First-principles data

According to r²SCAN+rVV10, C22H16O2 [P1, No. 1] has a calculated band gap of 3.17 eV.
At the DFT-r2SCAN level, La2Sc3P4As [Imm2, No. 44] (+2.4% biaxial strain in the (010) plane) shows a density of states within about 0.2 eV of the Fermi level of 0.073 states/eV per atom, an energy relative to the unstrained cell of 15.31 meV/atom and a mean in-plane stress, positive in tension of 4.196 GPa.
According to DFT-r2SCAN, ScMg4Pd5 [P4/mmm] has an interband ε2 (0.5 eV) of 63, an interband ε2 (0.75 eV) of 28, an interband ε2 (1 eV) of 17, an interband ε2 (1.25 eV) of 13, an interband ε2 (1.5 eV) of 11 and an interband ε2 (2 eV) of 10.
According to PBE+U, monoclinic chromium(III) chloride has a lattice constant a of 6.108 Å, a lattice constant b of 10.578 Å, a lattice constant c of 6.978 Å and a cell angle β of 105.23 degrees. In the lab, it shows a = 5.959, b = 10.321, c = 6.114 Å (monoclinic layered, 298 K, single crystal diffraction, on the paper's own axes).
According to DFT-r2SCAN, Sr2Au6InAl [C2/m, No. 12] has a mean interband ε2 from 800 to 2500 nm of 37.
According to DFT-r2SCAN, Ca2RhZn [P21/m, No. 11] (remark: metallic, and in good metals electrons carry most of the heat) has a bulk over shear modulus of 1.91, a longitudinal sound speed of 4.17 km/s, a transverse sound speed of 2.31 km/s, a mean sound speed of 2.58 km/s, a Debye temperature of 266 K and a minimum lattice thermal conductivity of 0.59 W/(m K).
According to DFT-r2SCAN, Hf4C2SbS [P-6m2, No. 187] has a states at the Fermi level per eV per atom of its element (Hf 5d) of 0.38, a states at the Fermi level per eV per atom of its element (C 2p) of 0.065, a states at the Fermi level per eV per atom of its element (Sb 5s) of 0.017, a states at the Fermi level per eV per atom of its element (Sb 5p) of 0.72 and a states at the Fermi level per eV per atom of its element (S 3p) of 0.029.
According to DFT-HSE06, substitutional niobium on the zirconium site in Ba2PtZrO6 [Fm-3m, No. 225] (remark: further charges may be stable) has a transition level above valence band (+1/0) of 2.40 eV and a transition level below conduction band (+1/0) of 0.91 eV.
At the DFT-r2SCAN level, Li4MgCd3 [P-4m2, No. 115] shows an interband ε2 (0.5 eV) of 55, an interband ε2 (0.75 eV) of 31, an interband ε2 (1 eV) of 13, an interband ε2 (1.25 eV) of 6.0, an interband ε2 (1.5 eV) of 3.5 and an interband ε2 (2 eV) of 1.6.
At the DFT-r2SCAN level, Ta14NbW [Cmmm, No. 65] shows a width of hyperbolic range of 0.00 eV and a mean interband ε2 from 800 to 2500 nm of 18.
According to DFT-r2SCAN, La4Ge3 [I-43d, No. 220] has a rms displacement along one axis at 0 K (La) of 0.039 Å and a rms displacement along one axis at 0 K (Ge) of 0.046 Å.
At the r²SCAN+U level, PbBi2Fe2TiO9 [Cmm2, No. 35] shows an energy above hull of 17 meV/atom, a density of 7.67 g/cm³ and a formation energy with spin-orbit coupling of -1.776 eV/atom.
At the DFT-r2SCAN level, GdCoSi2 [Cmcm, No. 63] shows a states at the Fermi level of 0.42 per eV per atom.
At the DFT-PBEsol level, CuGaI4 [I-4] (at 1.5 GPa) shows a lowest optical phonon at the zone centre (negative if imaginary) of 46.48 cm⁻¹.
At the r²SCAN+U level, NiMnIn2O6 [P21/c] shows a calculated band gap of 1.78 eV.
At the DFT-r2SCAN level, Ba2YbSeO6 [Fm-3m] shows an energy above hull of 101 meV/atom, a cohesive energy of 4.97 eV/atom, a density of 7.31 g/cm³ and a formation energy with spin-orbit coupling of -2.415 eV/atom.
According to DFT-r2SCAN, Li2EuGeO2S2 [C2] has a quadrupole coupling size (S) of 21.9 MHz and a highest NQR line (S) of 11.0 MHz.
At the r²SCAN+U level, beta-zinc molybdate shows a density of 5.72 g/cm³ and an energy above competing phases of -29 meV/atom. In the lab, ZnMoO4 (P-1) shows a density of 4.34 g/cm³.
At the DFT-r2SCAN level, MnCoRhZn [F-43m, No. 216] shows a reflectance (450 nm) of 54 %, a reflectance (550 nm) of 56 %, a reflectance (633 nm) of 58 % and a reflectance (650 nm) of 58 %.
According to r²SCAN+rVV10, Ca3BiTe [Cmce, No. 64] (remark: without LO-TO splitting) has a highest zone-center phonon frequency of 230 cm⁻¹.
At the r²SCAN with spin–orbit coupling level, Bi2O2Te [I4/mmm] (remark: The undoped crystal's own electrons and holes change the coefficient by 10 μV/K or more up to 10²⁰ per cm³ at 300 K, up to 10²⁰ at 600 K and up to 10²⁰ at 900 K, and the second set's often at heavier doping and lower temperature too. Those values, of which some even have their sign reversed, hang on the overlap, and on giving electrons and holes the same relaxation time. r2SCAN can close a real gap. HSE06 gives these bands a gap of 0.05 eV) shows a undoped conductivity over relaxation time (a, 300 K) of 11 ×10¹⁸ per Ω m s, a undoped conductivity over relaxation time (a, 600 K) of 19 ×10¹⁸ per Ω m s, a undoped conductivity over relaxation time (a, 900 K) of 29 ×10¹⁸ per Ω m s, a undoped conductivity over relaxation time (c, 300 K) of 4.1 ×10¹⁸ per Ω m s, a undoped conductivity over relaxation time (c, 600 K) of 6.6 ×10¹⁸ per Ω m s and a undoped conductivity over relaxation time (c, 900 K) of 9.0 ×10¹⁸ per Ω m s.
At the DFT-r2SCAN level, LaTa3O9 [C2/m, No. 12] shows a gap slope with pressure of 10.5 meV/GPa, a calculated gap slope with log volume of -2.33 eV and a hydrostatic bulk modulus of 221 GPa.
According to r²SCAN+rVV10 with HSE06 band edges, Fm-3m Al(110) on Pmn21 Te2SO7(110), fit 3 (remark: this method failed a lab check: a barrier's change between two metals on one substrate) has an electron barrier of 2.16 eV and a hole barrier of 2.66 eV.
According to a learned potential, on slabs that it relaxed and DFT didn't, BiInO4 [Cmmm] has a mean surface energy of the equilibrium shape, from slabs that a learned potential relaxed and DFT didn't of 1.11 J/m², a share of the equilibrium shape on its main form of face, from slabs that a learned potential relaxed and DFT didn't of 38 %, a flatness of the equilibrium shape, from slabs that a learned potential relaxed and DFT didn't of 1.42, an elongation of the equilibrium shape, from slabs that a learned potential relaxed and DFT didn't of 1.29 and a sphericity of the equilibrium shape, from slabs that a learned potential relaxed and DFT didn't of 0.88.